Experiment gives SrRuO3 (orthorhombic distorted perovskite (GdFeO3 type), Pnma) a saturation moment per atom of 0.28 μB (high-field magnetization). With r2SCAN meta-GGA, we obtain for SRO (I4/mcm) a total magnetic moment per atom of 0.40 μB/atom.
With r2SCAN+rVV10, we obtain for HfNb₂Se₆ (C2/m) a total magnetic moment per atom of 0.00 μB/atom.
Calculations on Pt2InSe3 (P-3m1) with vdW-DF3-opt2 yield a total magnetic moment per atom of 0.00 μB/atom.
With HSE06 hybrid DFT, we obtain for TaCo₂Ni (I-4m2) ([100]–[001] shear strain: +3%) a total magnetic moment per atom of 0.63 μB/atom.
Calculations on Tl₃Pu₂ZrTe₆ (C2/m) with r2SCAN+rVV10 yield a total magnetic moment per atom of 0.92 μB/atom.
Calculations on Sr2Ni3IrSn4 (P-4m2) with r2SCAN meta-GGA yield a total magnetic moment per atom of 0.05 μB/atom.
Calculations on AgCd₂Te₂I (Cmc2₁) with r2SCAN meta-GGA yield a total magnetic moment per atom of 0.00 μB/atom.
Calculations on V₈Cr₂Mn (C2/m) with r2SCAN meta-GGA yield a total magnetic moment per atom of 0.00 μB/atom.
With r2SCAN meta-GGA, we obtain for Eu₂Cu(SO₄)₂(OH)₄ (P2₁/c) a total magnetic moment per atom of 0.62 μB/atom.
With r2SCAN meta-GGA, we obtain for MgReN₃ (Cmme) a total magnetic moment per atom of 0.00 μB/atom.
With r2SCAN meta-GGA, we obtain for nickel niobate (P4₂/mnm) a total magnetic moment per atom of 0.00 μB/atom.
With r2SCAN+U+rVV10, we obtain for vanadium pentoxide (Cm) a total magnetic moment per atom of 0.00 μB/atom.
Calculations on Ba2Cu3O4Cl2 (I4/mmm) with revPBE yield a total magnetic moment per atom of 0.07 μB/atom.
Calculations on Mn₂Co₃Ga (Cmmm) with r2SCAN meta-GGA yield a total magnetic moment per atom of 0.00 μB/atom.
With HSE06 hybrid DFT, we obtain for LiRuO3 (R3c) a total magnetic moment per atom of 0.00 μB/atom.
With DD-RSH-CAM, we obtain for manganese hexafluorotitanate (Fm-3m) (uniaxial strain ε = -2% along [111]) a total magnetic moment per atom of 0.62 μB/atom.
With r2SCAN+U+rVV10, we obtain for CsIn₂TiI₆ (Cm) a total magnetic moment per atom of 0.00 μB/atom.
Calculations on K3Zn2NiF9 (P-3m1) with r2SCAN+U yield a total magnetic moment per atom of 0.00 μB/atom.
With r2SCAN+U+rVV10, we obtain for Ni₂ZrRuCl₁₂ (P312) (remark: the magnetic order is undecided) a total magnetic moment per atom of 0.12 μB/atom.
Calculations on Mo2N (I41/amd) with rVV10 yield a total magnetic moment per atom of 0.00 μB/atom.
With MS-PBEl, we obtain for VMo3S2Se6 (P3m1) a total magnetic moment per atom of 0.08 μB/atom.
Calculations on K2Mg2Si2O7 (P-31m) with r2SCAN meta-GGA yield a total magnetic moment per atom of 0.00 μB/atom.
With r2SCAN meta-GGA, we obtain for Zr2AuIn2 (P42/mmc) a total magnetic moment per atom of 0.00 μB/atom.
Measurements on EuRu2As2 (I4/mmm) find a saturation moment per atom of 1.352 μB (polycrystal, 2 K, SQUID magnetometry in 10 kOe). Calculations on EuRu2As2 (I4/mmm) with r2SCAN meta-GGA yield a total magnetic moment per atom of 1.38 μB/atom.